When the (100) surface of Sr3SiO in Pnma (3.5 Å film) is calculated with PBEsol (remark: doubtful: the gap is so narrow that the bands may be crossed or inverted), the calculated smallest direct gap is 0.075 eV. As measured, Sr3SiO (Pnma) has an optical gap of 0.84 eV (from a Tauc plot for a direct gap, at room temperature, by diffuse reflectance, on a pressed powder).

We ran HSE06 on LiAgTa2O6 in R3 and found that its calculated smallest direct gap is 3.880 eV.

We ran M05-2X on AsCsNa2 in #59 and found that its calculated smallest direct gap is 2.646 eV.

When CdPb2S3 in #71 (under biaxial strain of +4.5% in the (001) plane, other dimensions fixed) is calculated with HSE06, the calculated smallest direct gap is 1.771 eV, the energy relative to the unstrained cell is 39.52 meV/atom and the mean in-plane stress, positive in tension is 5.198 GPa.

When the (101) surface of NaBeP in P4/nmm (13.0 Å film) is calculated with sX-LDA, the calculated smallest direct gap is 0.840 eV.

When 2H-CSi in #186 (applied [1-100]–[0001] shear of +1.5%) is calculated with HSE06, the calculated smallest direct gap is 5.117 eV. When unstrained CSi (cubic, F-43m) is measured, the smallest direct gap is 6.0 eV (300 K).

When scheelite-type CaMoO4 (biaxial ε∥ = +1%, (110) plane) is calculated with HSE06, the calculated smallest direct gap is 4.839 eV. When unstrained CaMoO4 (I41/a) is measured, the band gap is 3.87 eV (powder, optical band gap).

When Cs2O4W in #121 is calculated with HSE12, the calculated smallest direct gap is 6.077 eV, the shear modulus (Hill average) is 2.37 GPa, the Young's modulus (Hill average) is 6.76 GPa, the elastic constant C11 is 21.15 GPa, the elastic constant C12 is 13.94 GPa and the elastic constant C13 is 12.20 GPa.

When Ba2CdO6U in #225 is calculated with CAM-B3LYP, the calculated smallest direct gap is 7.120 eV.

We ran AM05 on MgHg2Zn2Te5 in Imm2 and found that its calculated smallest direct gap is 0.548 eV.

We ran GLLB-SC on Ga4AlAs3N2 in C2 (at 12 GPa) and found that its calculated smallest direct gap is 1.748 eV.

We ran HISS+SOC on Cu3TaS2Te2 in Cmm2 and found that its calculated smallest direct gap is 2.687 eV.

When Lu6WO12 in R-3 is calculated with r2SCAN, the calculated smallest direct gap is 3.100 eV.

When SSe2Sr3(11-20) in #164 (6.5 Å thin film) is calculated with HISS, the calculated smallest direct gap is 2.303 eV.

We ran r2SCAN+D4+SOC on BaCuFS(100) in #129 (4.0 Å thin film) and found that its calculated smallest direct gap is 1.399 eV. Measurements on BaCuFS (P4/nmm) find a band gap of 3.2 eV (298 K, bulk, undoped).

We ran LAK on elpasolite Cs2F6GaK (+3% strain along the [001] axis, no transverse cell relaxation) and found that its calculated smallest direct gap is 6.885 eV.

We ran WC on AgI4Rb2Tl in #10 and found that its calculated smallest direct gap is 2.861 eV.

We ran HSE06 on Ga4SeSi2Te in #82 (at p = 1 GPa) and found that its calculated smallest direct gap is 1.463 eV.

When HfO5W in #6 (biaxial ε∥ = -1%, (001) plane) is calculated with HSE06@PBE, the calculated smallest direct gap is 3.363 eV.

When Mg2SSe in R-3m (+0.5% biaxial strain in the (0001) plane) is calculated with PBEsol, the calculated smallest direct gap is 2.682 eV.

When Cd4MgS3Te2 in #160 is calculated with HSE06, the calculated smallest direct gap is 1.032 eV.

When vacancy-ordered double perovskite Br6Cs2Hf in #225 (in the unit cell of Cs2HfCl6) is calculated with HSE06, the calculated smallest direct gap is 4.373 eV.

When LiNbO3-type MgO3Ti in #161 (biaxial ε∥ = +1%, (10-10) plane) is calculated with LDA, the calculated smallest direct gap is 3.543 eV. When unstrained MgO3Ti (R-3) is measured, the band gap is 3.7 eV (298 K).

We ran DD-r2SCANH on AgBiCsRb in #40 and found that its calculated smallest direct gap is 1.572 eV.